Q: What does r2SCAN give for ScTaGe (I4/mmm, #139)?
A: The net magnetization is 0.0 Bohr magnetons per atom.

Q: What does r2SCAN give for the Sc₃Ni₂Zn₃(112̄1) surface (P6̄2m, #189) (outermost layer Zn, subsurface 2 Ni)?
A: The WF is 3.7 eV.

Task: estimate the PBEsol result for La₄S₂TeSeH₄ (C2/m, #12) ((001)-plane biaxial strain: +2.4%, cell clamped out of plane).
Answer: frequency of the lowest Γ-point optical mode (negative values denote imaginary frequencies) 78.13 cm⁻¹, ⟨ε∞⟩ 8.359 and orientationally averaged refractive index in the long-wavelength limit 2.891

Q: What does r2SCAN give for RbLiHgF₆ (P312, #149)?
A: The cell volume per atom is 17 Å3/atom.

Task: estimate the r2SCAN+SOC result for Rb₂HgSnTe₄ (I4̄2m, #121) (remark: The undoped crystal's own electrons and holes change the coefficient by 10 μV/K or more up to 10¹⁸ per cm³ at 600 K and up to 10¹⁹ at 900 K, and the second set's often at heavier doping and lower temperature too. Those values, of which some even have their sign reversed, hang on the gap, and on giving electrons and holes the same relaxation time. r2SCAN usually makes a gap too narrow. HSE06 gives these bands a gap of 1.00 eV).
Answer: undoped electrical conductivity over relaxation time at 300 K 8.2e-06 ×10¹⁸ per Ω m s, undoped electrical conductivity over relaxation time at 600 K 0.0097 ×10¹⁸ per Ω m s and undoped electrical conductivity over relaxation time at 900 K 0.13 ×10¹⁸ per Ω m s

Task: estimate the HSE06 result for K4HClBr2 (P2/m) (+2.25% biaxial strain in the (001) plane, other dimensions held).
Answer: theoretical Eg^dir 4.875 eV

Task: estimate the LDA result for Cd₄ZnSe₂Te₃ (Imm2, #44).
Answer: cell volume per atom 30 Å3/atom

Q: What does r2SCAN+U give for InVSbO6 (C2/c)?
A: The principal EFG component Vzz at the In site is 5.97 ×10²¹ V/m², the η of the EFG at In is 0.80, the magnitude of the In quadrupole coupling constant is 111 MHz, the highest ν_NQR(In) is 17.6 MHz, the principal EFG component Vzz at the V site is 6.82 ×10²¹ V/m² and the η of the EFG at V is 0.05.

Q: What does r2SCAN+DMFT at 600 K with J = 0.2 eV and a fixed double counting give for Mg7Mn4AlH24 (P-42m) (j: 0.2, double counting: fixed, bands: r2scan, kelvin: 600)?
A: The magnetic-ion share of the DMFT DOS at the gap edge where that share is smaller (0 if gapless or if a wide band sets the gap) is 0.00 %.

Task: estimate the r2SCAN+rVV10 result for CaYbI₄ (C2/m, #12).
Answer: in-plane electron effective mass 0.48 m₀, n-type DOS effective mass 2.0 m₀, electron effective density of states (Nc) at 300 K 6.9e+19 cm⁻³, ΔE to next CB 0.03 eV, density of states effective mass of holes 38 m₀ and valence-band effective DOS at 300 K 5.9e+21 cm⁻³

Q: What does r2SCAN+rVV10 give for Na₃P(0001) [P6₃/mmc] with an InAs(110) [F4̄3m] overlayer?
A: The W_sep is 0.76 J/m^2, the d_min (film–substrate) is 2.53 Å and the interface dipole barrier is 2.25 eV.

Task: estimate the r2SCAN+rVV10 result for BaTiO₃(110) [P4mm] with a Ga₂AsP(100) [P4̄m2] [zincblende (110)] overlayer.
Answer: W_sep 1.29 J/m^2, d_min (film–substrate) 1.95 Å and interface dipole barrier 1.86 eV

Task: estimate the LAK result for Ca₃Sc₂O₇ (I4/mmm, #139).
Answer: cell volume per atom 14 Å3/atom

Q: What does r2SCAN give for Y₆NiAl₂ (P6̄2m, #189)?
A: The wavelength of the dip in R(λ) is 620 nm and the dip reflectivity R_dip is 45 %.

Q: What does r2SCAN+rVV10 give for ZrSiS(001) [P4/nmm] with a Mo(100) [Im3̄m] overlayer?
A: The W_sep is 2.41 J/m^2, the d_min (film–substrate) is 2.34 Å and the work function of Mo minus that of ZrSiS is -0.91 eV.

Task: estimate the HSE06 result for FeAsO₄ (ferric arsenate) (P3₁21, #152).
Answer: highest Fe on-site moment magnitude within atom-centered spheres 3.88 μB and highest O on-site moment magnitude within atom-centered spheres 0.12 μB
Experimentally, FeAsO4 (P21/c) has an ordered moment of 4.01 μB (for Fe, 4.2 K, time-of-flight neutron powder diffraction).

Q: What does r2SCAN with HSE06 band edges give for the Te self-interstitial (Teᵢ) in Na₂Te₂O₅ (sodium ditellurite) (C2/c, #15) (remark: further charges may be stable)?
A: The zero-phonon line energy E_ZPL for capture of an electron by the defect with charge +2 is 2.07 eV, the Franck–Condon shift for electron capture at charge +2 is 1.35 eV, the mean phonon energy Eph for capture of an electron by the +2 charge state is 29 meV, the lower bound on the electron–phonon coupling strength (Huang–Rhys S) for electron capture at defect charge +2 is 46.5, the configuration-coordinate crossing-point barrier for electron capture by the +2 charge state is 0.10 eV and the peak emission energy Eem for electron capture at charge +2 (if radiative) is 0.73 eV.

Q: What does r2SCAN give for PdPo₇O₁₆ (P1̄, #2)?
A: The theoretical density is 8.63 g/cm³, the energy relative to competing phases is 43 meV atom⁻¹ and the cohesive energy is 3.66 eV/atom.

Q: What does r2SCAN+rVV10 give for CrP₂Se₆ (R3, #146)?
A: The layer exfoliation energy is 17.0 meV/Å², the energy cost per atom of exfoliating a layer is 62 meV atom⁻¹, the density of states D(EF) of the free-standing layer is 0.30 per eV per atom and the monolayer band overlap is 0.22 eV.

Q: What does HSE06 give for Hf on Zr's site next to Sc on Zr's site in monoclinic ZrO2 (P21/c)?
A: The total spin moment for q = +2 is 3 μB, the total spin moment for q = 0 is 1 μB and the total spin moment for q = -1 is 0 μB.

Q: What does HSE12 give for Hf₄Au₄In₃Ga (P4̄3m, #215)?
A: The cell volume per atom is 22 Å3/atom.

Q: What does r2SCAN+rVV10 give for Rb₄La₃SbS₈ (R3̄m, #166)?
A: The enthalpy of formation is -1.8 eV/atom.

Task: estimate the r2SCAN result for Ag2Ru2O7 (C2/m).
Answer: net magnetization 0.0 Bohr magnetons per atom

Q: What does r2SCAN give for KNa₂P₃O₉ (P1̄, #2) (T/K = 300)?
A: The phononic part of the thermal conductivity is 1.1 W/mK, the phonon thermal conductivity of the isotopically pure crystal is 1.1 W/mK, the κ_lat (grain size 100 nm) is 0.96 W/mK, the thermal diffusivity of the lattice is 0.51 mm²/s, the constant-volume volumetric heat capacity ρc_v is 2.12 MJ/(m³ K) and the Cv-weighted anharmonic phonon linewidth as % of frequency is 4.4.

Task: estimate the HSE06 result for LaAgO (P4/nmm, #129).
Answer: bulk modulus K 58 GPa

Task: estimate the r2SCAN result for Ba₂AgRhO₆ (I4/m, #87).
Answer: principal EFG component Vzz at the Rh site -5.67 ×10²¹ V/m² and η of the EFG at Rh 0.02

Q: What does r2SCAN+rVV10 give for LiPbP (R3̄m, #166)?
A: The enthalpy of formation is -0.4 eV/atom.

Q: What does r2SCAN give for Zr₂AgAl (P4/mmm, #123)?
A: The elastic tensor component C11 is 127 GPa, the elastic tensor component C12 is 99.5 GPa, the elastic tensor component C13 is 94.3 GPa, the elastic tensor component C33 is 154 GPa, the elastic tensor component C44 is 76.5 GPa and the elastic tensor component C66 is 43.5 GPa.

Task: estimate the r2SCAN result for CaAu₃Zn₂ (Cmcm, #63).
Answer: plasma energy 4.61 eV, rms Fermi velocity ⟨v_F²⟩^(1/2) 7.29 ×10⁵ m/s, ρλ 17.8 ×10⁻¹⁶ Ω m², lowest free-carrier plasma energy 3.78 eV, largest principal value of ωp 5.39 eV and resistivity scaling figure of merit ρλ for the best axis 13.7 ×10⁻¹⁶ Ω m²

Task: estimate the LDA result for a neutral Te vacancy (V_Te) (site 2 of 2) in MgGa₂Se₂Te₂ (P1, #1) (35-site supercell).
Answer: theoretical largest energy gap near the Fermi level 1.335 eV and theoretical energy gap between occupied and unoccupied states 1.335 eV

Q: What does r2SCAN give for SrTi(AsO₄)₂ (P3̄, #147)?
A: The principal EFG component Vzz at the Sr site is -0.44 ×10²¹ V/m², the η of the EFG at Sr is 0.00, the magnitude of the Sr quadrupole coupling constant is 3.24 MHz, the highest ν_NQR(Sr) is 0.539 MHz, the principal EFG component Vzz at the Ti site is -1.49 ×10²¹ V/m² and the η of the EFG at Ti is 0.00.

Q: What does r2SCAN+rVV10 give for SrCuInSe₃ (P2₁/m, #11)?
A: The minimum Cu–Se interatomic distance is 2.44 Å, the minimum In–Se interatomic distance is 2.69 Å and the minimum Sr–Se interatomic distance is 3.15 Å.